Calculated properties

r²SCAN predicts that Sr$_{5}$AuZn$_{4}$ (space group P4/mmm, no. 123) has a spectral extent of optical hyperbolicity of 0.00 eV and a mean ε2 over 800–2500 nm (interband only, no Drude term) of 25. HSE06 predicts that CsAg$_{5}$Cl$_{8}$ (space group P$\bar{1}$, no. 2) has a computed E$_{g}$ of 0.32 eV. r²SCAN predicts that La$_{4}$AgIn$_{3}$ (space group P4/mmm, no. 123) has an occupation n_5d per La atom of 2.2, a DOS-weighted average of E − E$_{F}$ over occupied La 5d states of -1.67 eV, an occupation n_4f per La atom of 0.1, a DOS-weighted average of E − E$_{F}$ over occupied La 4f states of -1.06 eV, an occupation n_4d per Ag atom of 9.7 and a DOS-weighted average of E − E$_{F}$ over occupied Ag 4d states of -5.00 eV. r²SCAN gives Sc$_{2}$Co$_{2}$Si (space group P$\bar{1}$, no. 2) a density of states within about 0.4 eV of the Fermi energy of 0.798 states/eV per atom. r²SCAN predicts that a Cu interstitial defect neighboring a substitutional Ga impurity (Cu$_\text{i}$–Ga$_\text{Si}$) in diamond cubic elemental silicon has an E$_{b}$ (Ga$_\text{Si}$ (q = -1) + Cu$_\text{i}$ (q = +1) -> (Ga$_\text{Si}$–Cu$_\text{i}$) (q = 0), isolated defects minus complex) of 0.54 eV. r2SCAN+D3(BJ) gives a neutral Sn vacancy (V$_\text{Sn}$) in YAlSn$_{2}$ (space group P4/mmm, no. 123) (32-atom cell, μ$_{i}$ = μ$_{i}$(pure element)) a defect formation enthalpy ΔH$_{f}$ of 0.70 eV. r²SCAN gives LiZrPt (space group Cmcm, no. 63) an absorptive part of the interband relative permittivity at 0.5 eV of 36, an absorptive part of the interband relative permittivity at 0.75 eV of 30, an absorptive part of the interband relative permittivity at 1 eV of 33, an absorptive part of the interband relative permittivity at 1.25 eV of 28, an absorptive part of the interband relative permittivity at 1.5 eV of 25 and an absorptive part of the interband relative permittivity at 2 eV of 13. r2SCAN + SOC gives CaRh$_{2}$Si$_{2}$ (space group I4/mmm, no. 139) (remark: The undoped crystal's own electrons and holes change the coefficient by 10 μV/K or more up to 10²¹ per cm³ at 300 K, up to 10²¹ at 600 K and up to 10²¹ at 900 K, and the second set's often at heavier doping and lower temperature too. Those values hang on the overlap, and on giving electrons and holes the same relaxation time. HSE06 gives these bands no gap) an intrinsic thermopower at 300 K of 0 uV/K, an intrinsic thermopower at 600 K of 0 uV/K and an intrinsic thermopower at 900 K of 0 uV/K. a dielectric-dependent hybrid + SOC gives SrSn$_{0.25}$Ti$_{0.75}$O$_{3}$/Y$_{0.5}$Bi$_{0.5}$GaO$_{3}$, pseudomorphic on SrTiO$_{3}$(001) (remark: this method failed a lab check: barrier for electrons) a conduction band offset of Y$_{0.5}$Bi$_{0.5}$GaO$_{3}$ with respect to SrSn$_{0.25}$Ti$_{0.75}$O$_{3}$ of 1.35 eV. r²SCAN gives WMn$_{2}$B (space group Cmcm, no. 63) a single-crystal elastic constant C11 of 363 GPa, a single-crystal elastic constant C12 of 189 GPa, a single-crystal elastic constant C13 of 176 GPa, a single-crystal elastic constant C22 of 461 GPa, a single-crystal elastic constant C23 of 136 GPa and a single-crystal elastic constant C33 of 453 GPa. r2SCAN with HSE06 band edges gives a P vacancy (V$_\text{P}$) in BaGe$_{2}$P$_{2}$ (space group P4$_{2}$mc, no. 105) a zero-phonon line energy E$_{ZPL}$ for capture of an electron by the defect with charge +1 of 0.70 eV, a relaxation energy for electron capture in charge state +1 of 0.21 eV, a mean phonon energy of the q → q − 1 electron-capture transition with q = +1 of 20 meV, a lower bound to the Huang-Rhys S factor for electron capture at a centre in charge state +1 of 10.6, a classical barrier for nonradiative electron capture in the +1 charge state of 0.28 eV and an emission peak energy for radiative electron capture in charge state +1 of 0.49 eV. r2SCAN+rVV10 predicts that Rh2Se2BrCl (space group Cm) has a hole effective mass at 14 degrees from the crystallographic a direction of 0.79 m0, a m$_{h}$* along b of 1.8 m0 and a hole mass 14° off the ab-plane normal of 3.4 m0. HSE06 predicts that Re at the Mo position (Re$_\text{Mo}$) (next to 2 Mo, 8 Pt and 2 W) in ordered W$_{0.5}$Mo$_{0.5}$Pt (space group Pm, no. 6) (substituted fraction x = 1/8) has a substitutional energy of 0.17 eV. r2SCAN+rVV10 predicts that Ag3ZrTe4 (space group P-43m) has an unscreened plasma energy of the conduction electrons of 2.15 eV, a lowest plasmon energy ħω_pl of 4.94 eV, an energy width of the transparent range above the plasmon of 0.00 eV, a solar energy absorption of an opaque layer of 74 %, a visible light transmittance of a 10 nm film of 76 % and a mean ε2 over 800–2500 nm (interband only, no Drude term) of 4.1. Experimentally, SmOCl (P4/nmm) has an optical gap of 4.74 eV (tetragonal layered, DyOCl-type, powder, diffuse reflectance spectroscopy). HSE06 gives PbFCl-type samarium oxide chloride (remark: 4f levels left out) a computed E$_{g}$ of 6.20 eV. r2SCAN+U+rVV10 gives CsBiCuCl$_{6}$ (space group C2, no. 5) an energy above hull (E$_{hull}$) of 62 meV per atom, a density of 3.46 g/cc and a formation energy per atom including spin-orbit coupling of -1.209 eV per atom. r²SCAN gives BaPd2Sn2 (space group P21/m) a ⟨V$_{Bader}$⟩(Ba) of 26.1 Å3, a ⟨V$_{Bader}$⟩(Pd) of 23.8 Å3 and a ⟨V$_{Bader}$⟩(Sn) of 24.4 Å3. r²SCAN predicts that BaCaGa$_{4}$O$_{8}$ (space group Imm2, no. 44) (remark: signs depend on the cell's orientation) has an electronic part of the linear electro-optic coefficient r$_{51}$ of -0.20 pm/V, an electronic part of the linear electro-optic coefficient r$_{13}$ of -0.21 pm/V, an electronic part of the linear electro-optic coefficient r$_{33}$ of 0.57 pm/V, an electronic part of the linear electro-optic coefficient r$_{42}$ of -0.36 pm/V and an electronic part of the linear electro-optic coefficient r$_{23}$ of -0.35 pm/V. r²SCAN gives Sr3CoON2 (space group P4/mmm) a net magnetic moment μ of 0.00 μB/atom. r²SCAN gives a random alloy of Sc5Ge1.5Si1.5 (space group P63/mcm) an E$_{mix}$ of -0.2 meV per atom, an interaction parameter of mixing Ω$_{mix}$ of -0.002 eV per shared site, a density of 3.92 g/cc and an excess volume relative to Vegard's law of 0.0 %. r2SCAN+rVV10 predicts that a CuAu (101) coating on N-terminated tungsten carbide-structured TaN (0001) has a W$_{sep}$ of 1.98 J/m², a W$_{ad}$ (capped at 2γ_metal) of 1.98 J/m², a wetting angle of 66 degrees and an interfacial spacing d of 1.89 angstrom. r²SCAN predicts that AgCu$_{2}$Al (space group Ama2, no. 40) has a ρ(300 K) of 5.8 μΩ-cm. r²SCAN gives C15 Au$_{2}$Pb a bulk modulus B of 96 GPa. r²SCAN predicts that V$_{8}$Ga$_{3}$ (space group C2/m, no. 12) has a single-crystal elastic constant C11 of 232 GPa, a single-crystal elastic constant C12 of 119 GPa, a single-crystal elastic constant C13 of 86.9 GPa, a single-crystal elastic constant C22 of 203 GPa, a single-crystal elastic constant C23 of 103 GPa and a single-crystal elastic constant C33 of 229 GPa. HSE06 predicts that O on As's site next to Te on As's site in zinc-blende AlAs (space group F-43m) has an E$_{b}$ (p-type limit, E$_{F}$ = E$_{v}$, isolated defects minus complex) of -0.19 eV. r2SCAN+rVV10 predicts that CsGdTe$_{2}$ (space group R$\bar{3}$m, no. 166) has an energy above hull (E$_{hull}$) of 0.0 meV per atom, an E$_{coh}$ per atom of 4.16 eV per atom, a density of 5.73 g/cc and a formation energy per atom including spin-orbit coupling of -1.640 eV per atom. HSE06 predicts that Be 1s core electrons in α-beryllium monoxide has a binding energy with respect to the top of the valence band of 109.54 eV. r²SCAN predicts that Fe7Al (space group Fm-3m) has a net magnetic moment μ of 2.35 μB/atom. r2SCAN + SOC predicts that positive charge carriers (holes) in aluminate sodalite Sr$_{4}$Al$_{6}$WO$_{16}$ (space group I$\bar{4}$3m, no. 217) has a maximum power factor divided by relaxation time at 300 K of 5.3 ×10¹⁰ W/(m K² s), a maximum power factor divided by relaxation time at 600 K of 11 ×10¹⁰ W/(m K² s) and a maximum power factor divided by relaxation time at 900 K of 14 ×10¹⁰ W/(m K² s). r²SCAN predicts that Y$_{7}$AuS$_{5}$ (space group Cmcm, no. 63) has a plasma frequency ω$_{p}$ of 3.03 eV, an rms electron group velocity at E$_{F}$ of 4.08 ×10⁵ m/s, a ρ$_{0λ}$ product of 23.3 ×10⁻¹⁶ Ω m², a minimum plasma frequency of 2.29 eV, a largest intraband plasma frequency of 3.73 eV and a product of resistivity and electron mean free path along the most favourable axis of 16.1 ×10⁻¹⁶ Ω m². r2SCAN+rVV10 with HSE06 band edges predicts that tetragonal FeF$_{2}$ (110)/tetragonal SnO$_{2}$ (110), fit 3 has a valence band offset of FeF$_{2}$ with respect to SnO$_{2}$ of 1.78 eV and a conduction band offset of FeF$_{2}$ with respect to SnO$_{2}$ of 2.64 eV. r2SCAN+rVV10 gives La$_{2}$GaBi (space group Cmcm, no. 63) a DOS-weighted average of E − E$_{F}$ over occupied Ga 4p states of -1.23 eV, an occupation n_6s per Bi atom of 1.6, a DOS-weighted average of E − E$_{F}$ over occupied Bi 6s states of -10.55 eV, an occupation n_6p per Bi atom of 3.7 and a DOS-weighted average of E − E$_{F}$ over occupied Bi 6p states of -2.06 eV.